According to r²SCAN, LaCu2Zn2B in P4/mmm has a density of 7.148 g/cm³, an average nearest-neighbor distance of 2.338 Å, an a of 4.095 Å, a cell length c of 5.647 Å and an average nearest-neighbor distance at the 2-coordinate Cu site of 2.047 Å.
According to r²SCAN+rVV10, melt-quenched amorphous Si0.67B0.33O0.597N0.825 (remark: a learned potential made the glass) has a density of 2.589 g/cm³, a Young's modulus (Y) of 153 GPa, a mean cation coordination number of 3.67, a bond length (mean) of 1.629 Å and a per-atom formation energy of -1.67 eV per atom.
At the r²SCAN level, In2Si2O7 in C2/m shows a density of 4.991 g/cm³, an average nearest-neighbor distance of 1.717 Å, an a of 6.657 Å, a lattice constant b of 8.648 Å, a cell length c of 4.716 Å and an interaxial angle β in the conventional cell of 102.8 °. Experimentally, it has a density of 5112 kg/m³ and a = 6.626, b = 8.604, c = 4.707 Å (single crystal, 300 K, single-crystal X-ray diffraction, on the paper's own axes).
At the r²SCAN level, Y3NiCu2Al3 in P-62m shows a density of 5.250 g/cm³, an average nearest-neighbor distance of 2.711 Å, an a of 6.983 Å, a cell length c of 3.995 Å and an average nearest-neighbor distance at the 9-coordinate Cu site of 2.858 Å.
According to r²SCAN+rVV10, Nb2Te5 in Cmcm has a density of 6.86 g/cm³, an E_compound − E_competing phases of 35 meV atom⁻¹, an E_coh of 4.18 eV per atom and a density of states at the Fermi energy of 0.34 per eV per atom.
At the r²SCAN+rVV10 level, HoGaBr6 in P-1 shows a density of 4.46 g/cm³ and an E_compound − E_competing phases of 5 meV atom⁻¹.
According to r²SCAN, La8Hf15Ir16Pt in P-4m2 has a density of 13.20 g/cm³, an E_compound − E_competing phases of 50 meV atom⁻¹, an E_coh of 7.06 eV per atom and a density of states at the Fermi energy of 0.93 per eV per atom.
At the r²SCAN+rVV10 level, KReO4 in P21/c shows a density of 4.64 g/cm³, an E_compound − E_competing phases of 39 meV atom⁻¹ and an E_coh of 5.41 eV per atom. Experimentally, KReO4 (tetragonal, I41/a) has a density of 4.68 g/cm³.
According to a learned potential, melt-quenched amorphous As38Te34.1Se27.9 has a density of 4.890 g/cm³, an atomic number density of 31.32 atoms/nm³ and a ⟨r⟩ of 2.438.
According to r²SCAN, NbN2 in C2/m has a density of 5.74 g/cm³, an E_compound − E_competing phases of 74 meV atom⁻¹, an E_coh of 6.22 eV per atom and a density of states at the Fermi energy of 0.02 per eV per atom.
At the a learned potential level, melt-quenched amorphous As46S54 shows a density of 3.102 g/cm³, an atomic number density of 36.075 atoms/nm³ and a ⟨r⟩ of 2.463.
At the r²SCAN+rVV10 level, Co2PdTa4Se12 in C2/m shows a density of 7.75 g/cm³.